{"formula": "cubic Cd3BeS4", "sg": "#215", "case": "N atom occupying a S lattice site", "xc": "r²SCAN with HSE06 band edges", "remark": "further charges may be stable", "spectral width of the emission at room temperature (e⁻ capture, initial q = 0) [eV]": 0.32}
{"formula": "c-zirconium(IV) nitride", "sg": "#220", "xc": "DFT (r2SCAN)", "electron Fröhlich parameter αe": 0.577, "stabilisation energy of the electron polaron [meV]": 44, "electron polaron mass [m₀]": 0.46, "αh": 0.768, "hole polaron binding energy [meV]": 58, "hole effective mass including the polaron correction [m₀]": 0.93}
{"formula": "monoclinic Ni8ZnGe2", "sg": "#12", "xc": "DFT (r2SCAN)", "electron occupation of the 3d subshell per nickel atom": 8.9, "occupied Ni 3d band center relative to the Fermi level [eV]": -1.89, "electron occupation of the 3d subshell per zinc atom": 10, "occupied Zn 3d band center relative to the Fermi level [eV]": -7.29, "electron occupation of the 4s subshell per germanium atom": 1.5, "occupied Ge 4s band center relative to the Fermi level [eV]": -9.95}
{"formula": "glassy In2O3-SnO2-ZrO2 (29.3 mol% SnO2 and 8.1 mol% ZrO2, balance In2O3)", "xc": "r²SCAN+rVV10", "remark": "a learned potential made the glass; this method failed its lab check; its conductivities tend to be low", "kAF (T = 300 K) [W/(m·K)]": 0.811, "α(300 K) [mm²/s]": 0.328}
{"formula": "hexagonal Sc5Sb3N", "sg": "#193", "xc": "DFT (r2SCAN)", "electron occupation of the 3d subshell per scandium atom": 1.9, "occupied Sc 3d band center relative to the Fermi level [eV]": -2.45, "electron occupation of the 5s subshell per antimony atom": 1.6, "occupied Sb 5s band center relative to the Fermi level [eV]": -10.33, "electron occupation of the 5p subshell per antimony atom": 3.9, "occupied Sb 5p band center relative to the Fermi level [eV]": -3.59}
{"formula": "triclinic La[B(OH)4](SO4)·H2O", "sg": "#2", "xc": "r²SCAN+rVV10", "Bader volume averaged over La sites [Å3]": 17.4, "Bader volume averaged over H sites [Å3]": 1.9, "Bader volume averaged over B sites [Å3]": 1.2, "Bader volume averaged over S sites [Å3]": 3.5, "Bader volume averaged over O sites [Å3]": 15.8}
{"formula": "cubic perovskite potassium magnesium fluoride", "case": "+3.38% [001]/[110] shear strain", "xc": "DFT (PBEsol)", "min. optical phonon freq. at Γ (imag. as negative) [cm-1]": 134.8, "average κL at room temperature [W/(m·K)]": 5.944, "orientation-averaged phonon thermal conductivity at room temperature for isotopically pure material [W/(m·K)]": 5.993, "experimental value": "unstrained KMgF3 (Pm-3m): thermal conductivity 10 W/(m K) (295 K)"}
{"formula": "rhombohedral BaSnS3", "sg": "#167", "xc": "MS1", "directionally averaged hole effective mass (harmonic mean) [m₀]": 0.806}
{"formula": "Mg2Pt", "sg": "I4/mcm", "case": "(101) surface", "xc": "DFT (r2SCAN)", "electron work function [eV]": 3.89}
{"formula": "cubic Ga7AlP8", "sg": "#216", "case": "missing P atom, on the 16e position, fractional coordinates 0.88, 0.88, 0.88", "xc": "hybrid DFT (HSE06)", "remark": "further charges may be stable", "trap level Et − Ev (1+/3+) [eV]": 0.26, "trap depth Ec − Et (1+/3+) [eV]": 2.01, "trap level Et − Ev (0/1+) [eV]": 1.32, "trap depth Ec − Et (0/1+) [eV]": 0.95, "trap level Et − Ev (1−/0) [eV]": 1.34, "trap depth Ec − Et (1−/0) [eV]": 0.93}
{"formula": "fluorite-type PtSn2", "sg": "#225", "xc": "HSE03", "min. optical phonon freq. at Γ (imag. as negative) [cm-1]": 129.2}
{"formula": "monoclinic Re3Pd5", "sg": "#10", "case": "same cell size and shape as Mn3Pd5", "xc": "DFT (r2SCAN)", "calculated energy band gap [eV]": 0.00}
{"formula": "C15 TiCo2", "sg": "Fd-3m", "case": "double counting: fixed, kelvin: 600", "xc": "r²SCAN+DMFT at 600 K with a fixed double counting, paramagnetic", "Eg (DMFT, paramagnetic) [eV]": 0.0, "DMFT mass enhancement 1/Z": 1.40}
{"formula": "trigonal Ca3OBr6", "sg": "#147", "xc": "r²SCAN+rVV10", "enthalpy of formation [eV/atom]": -2.07}
{"formula": "hexagonal CeNi2Al3", "sg": "#191", "xc": "revTPSS", "total magnetic moment per atom [Bohr magnetons per atom]": 0.00}
{"formula": "cubic ErHg", "sg": "#221", "xc": "DFT (r2SCAN)", "remark": "metallic, and in good metals electrons carry most of the heat", "Wiedemann–Franz estimate of κe at room temperature [W/(m·K)]": 25, "K/G": 2.49, "longitudinal sound velocity vL [km s⁻¹]": 3.11, "speed of sound (transverse waves) [km s⁻¹]": 1.59, "average sound velocity [km s⁻¹]": 1.78, "Debye temperature TD [K]": 183, "κph,min [W/(m·K)]": 0.42}
{"formula": "ZnSnF6", "sg": "P312", "xc": "hybrid DFT (HSE06)", "electron effective mass [m₀]": 0.50}
{"formula": "monoclinic CuAuI2", "sg": "#6", "xc": "r²SCAN+rVV10", "conduction-band mass along the layers [m₀]": 0.24, "electron effective mass mn* (density of states) [m₀]": 0.27, "electron effective density of states (Nc) at room temperature [cm⁻³]": 3.6e+18, "energy separation to the next conduction band [eV]": 2.44, "hole effective mass [m₀]": 0.50, "intralayer hole effective mass [m₀]": 0.40}
{"formula": "orthorhombic CuAgAu4", "sg": "#65", "xc": "DFT (r2SCAN)", "PDOS(EF) of copper 3d orbitals per eV per atom of Cu": 0.11, "PDOS(EF) of silver 4d orbitals per eV per atom of Ag": 0.059, "PDOS(EF) of gold 5d orbitals per eV per atom of Au": 0.076}
{"formula": "triclinic Ag4Ga2Al", "sg": "#2", "xc": "DFT (r2SCAN)", "interband ε2 at 0.5 eV": 104, "interband ε2 at 0.75 eV": 70, "interband ε2 at 1 eV": 49, "interband ε2 at 1.25 eV": 36, "interband ε2 at 1.5 eV": 27, "interband ε2 at 2 eV": 18}
{"formula": "rhombohedral BiAlO3", "case": "start: r²SCAN, carriers: electrons", "xc": "G0W0@r²SCAN", "smallest principal electron effective mass (G₀W₀) [m₀]": 0.48, "G0W0 electron effective mass along the heaviest direction [m₀]": 0.49, "conduction-band density of states mass from G₀W₀ [m₀]": 0.99, "assured electron density-of-states effective mass (G0W0) [m₀]": 0.99, "G0W0 Fermi surface complexity factor for electrons": 2.9, "assured electron complexity factor (G0W0)": 2.9}
{"formula": "orthorhombic RuRh5Al6", "sg": "#71", "xc": "DFT (r2SCAN)", "reflectance at 450 nm [%]": 46, "reflectance at 550 nm [%]": 48, "reflectance at 633 nm [%]": 49, "reflectance at 650 nm [%]": 49}
{"formula": "orthorhombic potassium aurate", "sg": "#47", "case": "conduction electrons", "xc": "r²SCAN + SOC", "Seebeck coefficient at 600 K and a carrier concentration of 1e+18 cm⁻³ [μV/K]": -669, "Seebeck coefficient at 600 K and a carrier concentration of 1e+19 cm⁻³ [μV/K]": -471, "Seebeck coefficient at 600 K and a carrier concentration of 1e+20 cm⁻³ [μV/K]": -279, "Seebeck coefficient at 600 K and a carrier concentration of 1e+21 cm⁻³ [μV/K]": -125}
{"formula": "orthorhombic ZrTi5Ir6", "sg": "#71", "xc": "DFT (r2SCAN)", "resistivity × MFP, worst axis [×10⁻¹⁶ Ω m²]": 21.4}
{"formula": "hexagonal BaPt", "sg": "#194", "xc": "HSE06 + SOC", "undoped Seebeck coefficient at room temperature [μV/K]": -16, "undoped Seebeck coefficient at 600 K [μV/K]": -23, "undoped Seebeck coefficient at 900 K [μV/K]": -21}
{"formula": "tetragonal Ga4GeSb2Te", "sg": "#121", "xc": "DFT (r2SCAN)", "min. optical phonon freq. at Γ (imag. as negative) [cm-1]": 59.77, "average κL at room temperature [W/(m·K)]": 12.85, "300 K lattice thermal conductivity (LTC) transverse to the c axis [W/(m·K)]": 13.07, "c-axis lattice thermal conductivity at room temperature [W/(m·K)]": 12.40, "orientation-averaged phonon thermal conductivity at room temperature for isotopically pure material [W/(m·K)]": 13.15}
{"formula": "Nb6NiGa", "sg": "Pm-3", "xc": "DFT (r2SCAN)", "saturation magnetization [T]": 0.16, "Fermi-level spin polarization [%]": 6}
{"formula": "triclinic Bi2CoTe5", "sg": "#1", "xc": "r²SCAN+rVV10", "remark": "the magnetic order is undecided", "largest atomic magnetic moment [μB]": 1.00, "saturation magnetization [T]": 0.01, "absolute DOS spin polarization at EF [%]": 51, "energy of the lowest non-ferromagnetic order relative to the ferromagnetic state [meV per magnetic atom]": 0.0}
{"formula": "Cs2CeMg3Cl12", "sg": "R-3m", "xc": "r²SCAN+rVV10 shifted to the HSE06 gap", "n∞": 1.69, "high-frequency dielectric constant": 2.86, "index of refraction n for 589 nm light": 1.76, "zero-frequency electronic birefringence Δn(0)": 0.006, "589 nm birefringence": 0.000, "lowest photon energy with direct absorption coefficient α_dir ≥ 1 μm⁻¹ [eV]": 2.63}
{"formula": "cubic calcium scandate", "sg": "#227", "case": "p-type transport", "xc": "HSE06 + SOC", "peak τ-scaled power factor σS²/τ at room temperature [×10¹⁰ W/(m K² s)]": 42, "peak τ-scaled power factor σS²/τ at 600 K [×10¹⁰ W/(m K² s)]": 55, "peak τ-scaled power factor σS²/τ at 900 K [×10¹⁰ W/(m K² s)]": 55}
{"formula": "glassy Al0.7Zr0.24Si0.06O0.66N0.66", "xc": "r²SCAN+rVV10", "remark": "a learned potential made the glass; this method failed its lab check; its conductivities tend to be low", "AF thermal conductivity at 600 K [W/(m·K)]": 1.45}
{"formula": "orthorhombic NaSrFe4As4", "sg": "#65", "xc": "DFT (r2SCAN)", "rigidity modulus [GPa]": 22, "modulus of elasticity in tension [GPa]": 57}